First-principles data

compound & symmetry & system & method & remark & atomic volume [Å³/atom] & experiment \\
\hline
tetragonal Sr$_2$PdZn$_3$Sn$_4$ & P$\bar{4}$m2 & - & r2SCAN meta-GGA & - & 24.1 & - \\
rhombohedral Cs$_2$AlPu$_3$O$_{12}$ & R$\bar{3}$m & - & r2SCAN meta-GGA & - & 16.7 & - \\
monoclinic Sc$_8$Co$_2$Al & C2/m & - & r2SCAN meta-GGA & - & 21.1 & - \\
rhombohedral NaRhTe$_2$ & R$\bar{3}$m & - & PET-OMat-S (machine-learned potential) & - & 26.0 & - \\
monoclinic CrPd$_6$Au$_2$ & C2/m & - & MACE-MPA-0 (machine-learned potential) & not the ground state & 15.9 & - \\
triclinic C$_9$H$_{10}$N$_3$O$_9$Sm & P$\bar{1}$ & - & r2SCAN+rVV10 & - & 10.0 & - \\
YGe3 & P63/mcm & - & r2SCAN meta-GGA & - & 23.0 & - \\
tetragonal MnRh$_2$Cd$_4$ & P4/mmm & - & MACE-MPA-0 (machine-learned potential) & - & 19.2 & - \\
tetragonal EuAg$_2$InS$_4$ & I$\bar{4}$2m & - & r2SCAN meta-GGA & - & 22.5 & - \\
rhombohedral Ca$_2$LaN$_2$ & R$\bar{3}$m & - & r2SCAN meta-GGA & - & 22.3 & - \\
orthorhombic LiEuO$_2$ & Pnma & - & DFT (PBEsol) & - & 12.9 & - \\
monoclinic Lu$_2$BiAsO$_8$ & C2 & (001) plane strained biaxially by +1.2% & DFT (PBEsol) & doubtful: the cells may differ in a second way, such as a distortion that only some of them made, so their differences needn't come from the stated change & 12.1 & - \\
tetragonal Pd$_2$B & I4/mcm & - & HSE06 hybrid DFT & - & 11.7 & Pd2B (Pnnm): volume = 12.47 Å³/atom (diffraction) \\
Ca2ScMn6Si6 & I4/mmm & - & r2SCAN meta-GGA & - & 16.8 & - \\
rhombohedral HgB$_2$GeO$_6$ & R$\bar{3}$ & - & PET-OMAD-S (machine-learned potential) & - & 10.0 & - \\
cubic Nb$_6$AlPb & Pm$\bar{3}$ & - & PET-MAD-S 1.6 (machine-learned potential) & - & 18.4 & - \\
triclinic LiAgHgSiSe$_3$Te & P1 & - & DFT (PBEsol) & - & 25.5 & - \\
ferroelectric LiTaO$_3$ & R3c & - & HSE06 hybrid DFT & - & 10.5 & volume = 10.56 Å³/atom (diffraction) \\
BaAl2HfO6 & R-3 & - & SevenNet-l3i5+D3(BJ) (machine-learned potential) & - & 14.5 & - \\
tetragonal Li$_4$OBr$_2$ & I4/mmm & [110] axis strained uniaxially by +2.25% & LAK & - & 15.5 & - \\
Ge2O3 & P21/c & - & MACE-MPA-0 (machine-learned potential) & - & 11.6 & - \\
monoclinic Hf$_2$ZrS$_3$Se$_3$ & Cm & - & rev-vdW-DF2 & - & 23.6 & - \\
cubic GdYAgIn & F$\bar{4}$3m & - & r2SCAN meta-GGA & - & 25.8 & - \\
monoclinic RaWF$_6$ & C2/m & - & r2SCAN+U & - & 15.9 & - \\
Ca2Ag7 & Cmcm & - & r2SCAN meta-GGA & - & 20.5 & - \\
Bi4O7 & P-1 & +1% biaxial strain in the (001) plane & r2SCAN meta-GGA & - & 15.8 & unstrained Bi4O7 (P-1): volume = 15.47 Å³/atom (diffraction) \\
KOF & I4mm & - & r2SCAN+rVV10 & - & 16.1 & - \\
TiRhAg2 & I4/mmm & at 1.5 GPa & r2SCAN meta-GGA & - & 15.5 & - \\
monoclinic K$_3$TiSe$_3$ & C2/m & - & r2SCAN+rVV10 & - & 31.4 & - \\
rhombohedral Bi$_2$Se$_3$ & R$\bar{3}$c & - & DFT (PBEsol) & - & 30.8 & Bi2Se3 (R-3m): volume = 28.38 Å³/atom (diffraction) \\
tetragonal FeCo$_2$Si & P4/mmm & - & DFT (PBEsol) & - & 10.7 & - \\
Ag6RhCl12 & R-3 & - & r2SCAN+rVV10 & - & 22.3 & - \\